Calculated properties

Compound; Symmetry; Case; Method; Remark; Result; expt.
SrAu2AgAl2; No. 164; -; HISS; -; calculated bandgap 0.00 eV; -
amorphous P0.13Se0.24S0.63; -; -; r2SCAN+rVV10; "a learned potential made the glass; its conductivities tend to be high"; "Cahill-Pohl lower limit to the thermal conductivity at room temperature 0.29 W m⁻¹ K⁻¹; high-temperature minimum thermal conductivity (Cahill model) 0.29 W m⁻¹ K⁻¹; longitudinal sound velocity 2.36 km s⁻¹; vT 1.24 km s⁻¹"; -
Mn6AlGaN2; No. 225; -; DFT-r2SCAN; -; wavenumber of the lowest-lying optical phonon at the Brillouin zone centre (negative if imaginary) 94.96 cm^-1; -
LiBaHf2F11; I4/m; -; DFT-r2SCAN; -; energy offset between the first and second valence bands 0.00 eV; -
amorphous W49Zn29Al22; -; -; DFT-r2SCAN; "a learned potential made the glass; some cells are partly ordered; this method failed its lab check"; thermal conductivity at 600 K 7.98 W m⁻¹ K⁻¹; -
BaCoPtO4; No. 26; -; r2SCAN+U; -; mean atomic volume 12.8 Å³ per atom; -
La2Y2CSb2; No. 139; -; r2SCAN+rVV10; -; "imaginary part of the dielectric constant due to interband transitions at 3 eV 9.8; imaginary part of the dielectric constant due to interband transitions at 5 eV 10"; -
WCo3Ni4; No. 139; -; DFT-r2SCAN; -; "ε1 at 633 nm -7.2; Im(ε) at 633 nm 42"; -
FrHBr2; No. 15; -; r2SCAN+rVV10; -; "principal EFG component Vzz at the Fr site -6.70 ×10²¹ V/m²; quadrupole asymmetry parameter for francium 0.63; principal EFG component Vzz at the H site 0.43 ×10²¹ V/m²; quadrupole asymmetry parameter for hydrogen 0.23; magnitude of the H quadrupole coupling constant 0.030 MHz; highest-frequency H NQR line 0.024 MHz"; -
2H-SnS2; P-3m1; -; HSE06+D3; -; formation enthalpy -0.52 eV/atom; formation enthalpy = -40 kcal/mol (berndtite)
Mo3Ir; Pm-3n; (110) surface, ending in Mo over Ir; DFT-r2SCAN; -; WF 4.19 eV; -
Hf3Ir2Sn3; P-62m; -; DFT-r2SCAN; -; formation enthalpy -0.62 eV/atom; -
YOF; R-3m; Ru migration by the interstitial mechanism, rhombohedral, charge +1, unpaired electrons: 1; DFT-r2SCAN; The lowest form's or the saddle's largest moves, in the smaller cell and then in HSE06, add up to over 0.8 Å, so HSE06's value is less sure; "migration energy barrier Em parallel to the (0 0 1) plane 3.29 eV; upper limit on E_mig for 3D diffusion 4.00 eV"; -
SrCuSn2; No. 63; -; DFT-r2SCAN; -; g(EF) 0.33 per eV per atom; -
Ta5Se2; I4/mmm; -; PBEsol + spin-orbit coupling; -; ρ(300 K) 42.0 micro-ohm cm; -
RuGe; No. 62; -; rMS-RPBEl; -; calculated bandgap 0.00 eV; RuGe (B20 cubic, P213): band gap = 0.15 eV (ceramic, electrical resistivity)
bismuth antimonide; No. 166; -; r2SCAN+rVV10; -; "ħω_p (intraband, unscreened) 1.90 eV; lowest-energy plasmon 14.82 eV; Q_LSP (−ε′/ε″) at 633 nm 0.15; solar energy absorption of an opaque layer 28 %; luminous transmittance T_lum for a 10 nm thin film 8 %; hyperbolic window width 0.00 eV"; -
Mg3YCu8; No. 8; substitutional silver impurity at the copper site (Ag_{Cu}) (site 1 of 4), substitution level 1/24; DFT-r2SCAN; -; N(E) within ~0.4 eV of EF 0.442 states/eV per atom; -
SrLaAsTe; No. 160; -; r2SCAN+rVV10; -; "C11 92.3 GPa; C12 26.2 GPa; C13 33.9 GPa; C33 79.3 GPa; C44 39.3 GPa; C14 12.8 GPa"; -
InGe2P; No. 31; -; r2SCAN+rVV10; -; "lowest optical phonon frequency at Γ 61 cm^-1; top of the phonon spectrum at Γ with the LO–TO correction applied 371 cm^-1; Pekar factor 1/ε∞ − 1/ε_0 0.0081"; -
CoTaSe4; No. 31; -; r2SCAN+rVV10; -; g(EF) 0.12 per eV per atom; -
TiPdPtCu; No. 216; -; DFT-r2SCAN; -; "perceptual lightness L* 77; colour parameter a* 2; CIELAB b* -6; chroma in the CIE L*a*b* colour space 7"; -
Hf2NbVGe2; Immm; -; DFT-r2SCAN; -; "C44 96.3 GPa; C55 90.9 GPa; C66 154 GPa"; -
Ba2Mg2P3; C2/m; -; r2SCAN+rVV10; -; "P rms displacement from equilibrium along a, ⟨u_a²⟩^(1/2), at 298 K 0.089 angstrom; root mean square displacement (RMSD) of P along the crystallographic b axis at 298 K 0.097 angstrom; square root of the c-axis mean-square displacement (MSD) of P at 298 K 0.090 angstrom"; -